La2RhPt7P (No. 38) / r²SCAN / imaginary dielectric function ε_2 (interband only) at 3 eV 14 / imaginary dielectric function ε_2 (interband only) at 5 eV 7.1
NaNbO2 (P63/mmc) / r²SCAN / κ_lat along the a axis at 300 K from the phonon Boltzmann equation in r2SCAN 41.56 W/mK / lattice contribution to the thermal conductivity along b at 300 K (Boltzmann transport, r2SCAN meta-GGA) 41.56 W/mK / lattice thermal conductivity κ_L in the c direction at 300 K from the phonon BTE with the r2SCAN functional 8.68 W/mK / phonon mean free path at 50% cumulative lattice thermal conductivity at 300 K (BTE, r2SCAN) 40.9 nm / κ_L (avg., isotopically pure, 300 K, r2SCAN-BTE) 30.62 W/mK / four-phonon scattering fraction for heat-carrying modes at 300 K from the Boltzmann transport equation with r2SCAN 6.0 %
Ag5Zn (No. 167) / r²SCAN / Ag–Ag nearest-neighbor distance 2.85 Å / Ag–Zn nearest-neighbor distance 2.87 Å
C34H44 (No. 2) / r²SCAN+rVV10 / n-type DOS effective mass 5.3 m0 / effective density of states for electrons at T = 300 K 3.1e+20 cm^-3 / ΔE to next CB 1.39 eV / m_h 18 m0 / DOS effective mass m*_DOS (holes) 7.4 m0 / hole effective density of states (Nv) at 300 K 5.1e+20 cm^-3
film of palmierite-type Sr3V2O8(0001) on TiSi2-type RuAl2(001) / r²SCAN+rVV10 / separation work 0.70 J m⁻² / shortest interfacial contact distance 1.89 Å / interface dipole potential -3.69 eV
CsRb2VSe3S (No. 36) / r²SCAN+rVV10 / K_0 19 GPa
BaZnGa3 (No. 107) / r²SCAN / shear modulus of elasticity 32.0 GPa / E 79.9 GPa / Poisson's ratio σ 0.25 / mass density 6.19 g/cm^3 / bulk modulus 53.0 GPa / universal elastic anisotropy index 0.36
film of monoclinic YTaO4(11-1) on hexagonal CdS(11-20) / r²SCAN+rVV10 / separation work 0.70 J m⁻² / shortest interfacial contact distance 2.24 Å / interface dipole potential -0.14 eV
C12H14N4NiO6 (No. 2) / r²SCAN+rVV10 / V_zz(Ni) -4.17 ×10²¹ V/m² / EFG asymmetry parameter η at the Ni site 0.32 / absolute value of eQV_zz/h at the nickel nucleus 16.4 MHz / highest pure quadrupole resonance frequency of nickel 8.31 MHz
ScTe (No. 194) / GGA-PBEsol / volume per atom 24 Å³ per atom; vs experiment: volume = 24.71 Å³/atom (293 K, diffraction)
V3Co20B6 (No. 225) / r²SCAN / mean Bader effective charge Q_B of V 1.19 e / mean Bader effective charge Q_B of Co -0.03 e / mean Bader effective charge Q_B of B -0.48 e
ordered In0.25Al0.75As (No. 31) / r²SCAN+rVV10 / formation energy per atom -0.5 eV per atom